{"compound": "orthorhombic BeSiN2", "space_group": "Pmc21, No. 26", "method": "r2SCAN", "modulus of volume elasticity [GPa]": 242, "elastic shear modulus [GPa]": 189, "modulus of elasticity in tension [GPa]": 450}
{"compound": "orthorhombic PuPdB2", "space_group": "Pnma, No. 62", "method": "PBE", "net spin moment [μ_B/atom]": 1.4}
{"compound": "ZrSi3O8", "space_group": "C2", "method": "r2SCAN+rVV10", "theoretical min. direct gap [eV]": 5.654}
{"compound": "trigonal AuAg2In", "space_group": "P3m1, No. 156", "method": "PBEsol", "ΔHf [eV/atom]": 0.0}
{"compound": "B2 RuTi", "method": "r2SCAN", "electron-phonon interaction constant lambda": 0.129, "conduction-electron mean free path at room temperature [nm]": 37.09}
{"compound": "Zn3WN4", "space_group": "I-42m", "method": "LDA", "net spin moment [μ_B/atom]": 0.0}
{"compound": "Hf4ZrSe10", "space_group": "C2/m", "system": "sheet, 1 layer", "method": "r2SCAN+D3(BJ)", "energy of cleavage [J/m^2]": 0.3}
{"compound": "orthorhombic Y2ScOsC4", "space_group": "Immm, No. 71", "method": "r2SCAN", "ΔE vs. competing phases [meV/atom]": 91, "DOS at EF [per eV per atom]": 0.32}
{"compound": "cubic BaIn", "space_group": "Pm-3m, No. 221", "method": "PBE", "net spin moment [μ_B/atom]": 0.0}
{"compound": "(100)-oriented monoclinic GeSi3 surface", "space_group": "C2/m, No. 12", "system": "hydrogen-terminated film, 19.0 Å thick", "method": "MACE-MPA-0 (machine-learned potential)", "surface formation energy with respect to the bulk and H2 molecules [J/m^2]": 0.114}
{"compound": "K5Bi4", "space_group": "C2/m", "method": "r2SCAN+rVV10", "volumetric mass density [g/cm3]": 4.60, "ΔE vs. competing phases [meV/atom]": 1, "cohesive energy Ec [eV/atom]": 2.13, "DOS at EF [per eV per atom]": 0.22}
{"compound": "tetragonal LiBaMg", "space_group": "P4122, No. 91", "method": "r2SCAN", "volumetric mass density [g/cm3]": 2.67, "cohesive energy Ec [eV/atom]": 1.80, "DOS at EF [per eV per atom]": 1.10}
{"compound": "rhombohedral Pb3Ir2Te3", "space_group": "R-3, No. 148", "method": "r2SCAN+rVV10", "ΔHf [eV/atom]": -0.3}
{"compound": "cubic TlCu3O4", "space_group": "Fm-3m, No. 225", "method": "r2SCAN+rVV10", "volumetric mass density [g/cm3]": 7.74, "ΔE vs. competing phases [meV/atom]": 75, "cohesive energy Ec [eV/atom]": 3.99, "DOS at EF [per eV per atom]": 0.14}
{"compound": "Pt5TlSi", "space_group": "P4/mmm", "method": "r2SCAN", "volume [Å3/atom]": 16}
{"compound": "hexagonal NaPd3B", "space_group": "P6/mmm, No. 191", "method": "r2SCAN", "volumetric mass density [g/cm3]": 7.96, "ΔE vs. competing phases [meV/atom]": -87, "cohesive energy Ec [eV/atom]": 4.25, "DOS at EF [per eV per atom]": 0.171}
{"compound": "trigonal Co4Al2O9", "space_group": "P-3c1, No. 165", "method": "r2SCAN+U", "volumetric mass density [g/cm3]": 5.64, "ΔE vs. competing phases [meV/atom]": 46}
{"compound": "anatase TiO2", "system": "external pressure of 1.5 GPa", "method": "PBEsol", "softest optical mode frequency at q = 0 (negative if unstable) [cm^-1]": 144.2, "average κL at room temperature [W/(m·K)]": 9.964, "κL (⊥ c, 300 K) [W/(m·K)]": 11.96, "lattice thermal conductivity in the c direction at room temperature [W/(m·K)]": 5.965, "orientation-averaged phonon thermal conductivity at room temperature for isotopically pure material [W/(m·K)]": 9.996, "experiment": "TiO2 (I41/amd): thermal conductivity = 13.9 W/(m K) (film, 345 nm, in the basal plane, 295 K, beam-offset time-domain thermoreflectance), thermal conductivity = 4.3 W/(m K) (film, 345 nm, along c, 295 K, time-domain thermoreflectance); TiO2 (anatase, I41/amd): thermal conductivity = 5.7 W/(m K) (300 nm polycrystalline sputtered film, through-thickness, electrical conductivity below 3 S/m, pulsed light heating thermoreflectance)"}
{"compound": "monoclinic Nb3B8", "space_group": "C2/m, No. 12", "method": "PBE", "ΔHf [eV/atom]": -0.6}
{"compound": "orthorhombic SiS2", "space_group": "Ibam", "system": "neutral Si vacancy, Si-rich", "method": "r2SCAN", "formation energy E_f [eV]": 5.0}
{"compound": "TaSF2", "space_group": "P4/mmm", "system": "+1% biaxial strain in the (001) plane", "method": "LDA", "volume [Å3/atom]": 19}
{"compound": "trigonal CaAlSiH", "space_group": "P3m1, No. 156", "system": "under biaxial strain of -1% in the (0001) plane", "method": "PET-OMAD-S (machine-learned potential)", "strain energy per atom [meV/atom]": 1.772, "mean in-plane stress σ∥ (positive = tensile) [GPa]": -1.720}
{"compound": "tetragonal In2GaAlP4", "space_group": "I-4, No. 82", "method": "r2SCAN", "ε_inf": 8.95, "min. optical phonon freq. (Γ point) [cm^-1]": 84, "highest zone-centre vibrational frequency including the LO shift [cm^-1]": 451}
{"compound": "LiBa4Sb3O12", "space_group": "Im-3m", "method": "PBE", "volumetric mass density [g/cm3]": 6.40, "ΔE vs. competing phases [meV/atom]": -20, "cohesive energy Ec [eV/atom]": 4.85}
{"compound": "AlB2-type HfB2", "space_group": "P6/mmm", "method": "BLYP", "volume [Å3/atom]": 10, "experiment": "volume = 9.90 Å³/atom (diffraction)"}
{"compound": "monoclinic SbF3", "space_group": "C2, No. 5", "method": "HSE06+D3", "net spin moment [μ_B/atom]": 0.0}
{"compound": "monoclinic BaRu2O4", "space_group": "P21/m, No. 11", "system": "treated as non-magnetic", "method": "r2SCAN", "volumetric mass density [g/cm3]": 6.82, "cohesive energy Ec [eV/atom]": 5.24}
{"compound": "Hf2SnN MAX phase", "method": "r2SCAN", "net spin moment [μ_B/atom]": 0.0}
{"compound": "hexagonal MgMoB4", "space_group": "P6/mmm, No. 191", "method": "r2SCAN, with faces that PET-OMat relaxed and DFT didn't", "E_form (5 nm NP, MLFF-only slab relaxation) [eV/atom]": -0.186}
{"compound": "La2MgO4", "space_group": "Cmce", "method": "r2SCAN", "εs": 35}
{"compound": "AuInSnTe4", "space_group": "I-4", "method": "r2SCAN+rVV10", "minimum directional electron effective mass [m_e]": 0.09, "maximum directional electron effective mass [m_e]": 0.27, "DOS effective mass of electrons mde [m_e]": 0.11, "vertical energy gap from the conduction band edge to the next band up [eV]": 0.99, "minimum energy separation to the next conduction band for states near the CBM [eV]": 0.91, "mh* along the lightest direction [m_e]": 0.34}
{"compound": "MoPtNi", "space_group": "Imm2", "system": "(100) surface, 5.4 Å film", "method": "PBEsol", "theoretical band-gap energy [eV]": 0.0}